Computed values

Ga0.633P0.367N [P63mc], random alloy
functional: r²SCAN
remark: The cell didn't keep the structure that is given, since its atoms moved up to 2.7 Å from their sites, so its values are those of a distorted form; Its mixing energy is beyond any such alloy's, so the calculation probably failed
enthalpy of formation: -0.27 eV atom⁻¹

(001) BeCu₂GeS₄ surface [I4̄2m], terminated by a half-occupied layer of Cu, with 2 S beneath
functional: r²SCAN
calculated surface bandgap Eg: 0.69 eV

Sn3(PO4)F3 [R3]
functional: GW (G0W0 from r²SCAN)
calculated electronic band gap: 6.19 eV
expt.: optical gap = 4.31 eV (at room temperature, by diffuse reflectance, on a powder)

zinc-blende GaP [F-43m], O on P's site next to Si on Ga's site
functional: r²SCAN
remark: O_P–Si_Ga(-2) has rearranged away from the named sites
metastable (-/2-) level relative to the valence band maximum: 1.35 eV

Zr₃C₂S [P6₃/mmc]
functional: r²SCAN
⟨V_Bader⟩(Zr): 12.3 Å³
⟨V_Bader⟩(C): 15.0 Å³
⟨V_Bader⟩(S): 21.5 Å³

tantalum tetrachloride [C2/m]
functional: HSE
calculated direct band gap: 2.15 eV
calculated band gap with SOC: 2.09 eV
calculated minimum direct band gap with spin-orbit coupling: 2.13 eV

LaNi3Cu2 [Cmmm]
functional: r²SCAN+rVV10
D(E) averaged from about 0.2 eV below to about 0.2 eV above EF: 0.557 states/eV per atom

intermetallic VMo₃Cr₄ [Pmmm]
functional: r²SCAN
enthalpy of formation: 0.11 eV atom⁻¹

ScInSe3 [P21/m]
functional: GGA-PBEsol
directional harmonic mean hole mass ⟨1/mh*⟩⁻¹: 0.361 m_0
VRH shear modulus G: 13.11 GPa
Hill-averaged Young's modulus: 34.33 GPa
Poisson's ratio νH in the Hill approximation: 0.310
polycrystalline longitudinal elastic wave velocity vl: 3.102 km s⁻¹

Ti₅CO₂N₂ [R3̄m]
functional: r²SCAN
elastic stiffness C11: 450 GPa
elastic stiffness C12: 139 GPa
elastic stiffness C13: 170 GPa
elastic stiffness C33: 414 GPa
elastic stiffness C44: 156 GPa
elastic stiffness C14: 28.0 GPa

iridium zinc boride (Ir₁₁Zn₆B₅) [Pmm2]
functional: r²SCAN
DOS at EF: 0.25 per eV per atom

cubic BaS(100) deposited on tetragonal PdS(001)
functional: r²SCAN+rVV10
W_sep: 0.924 J m⁻²
shortest nearest-neighbor distance across the interface: 2.28 angstrom
interfacial dipole: -1.56 eV

barium iron selenide (BaFe₂Se₃) [Pm]
functional: r²SCAN+rVV10
specific heat cv at 298 K: 0.293 J/g·K

intermetallic VPd₆In [P4/mmm], at 5 GPa
functional: GGA-PBEsol
average volume per atom: 14.5 Å^3/atom

intermetallic Ti₆Ni₇Al₁₆ [Fm3̄m], Ni 2p core level, reference: NiAl, in space group 221
functional: r²SCAN
binding energy EB (EF = 0): 853.26 eV
shift in binding energy: 0.46 eV
initial-state BE shift: 0.41 eV
final-state screening contribution to the chemical shift: 0.05 eV

Cs2AsBr5 [I4mm]
functional: r²SCAN+rVV10
occupied Br 4p band center relative to the valence band maximum: -1.57 eV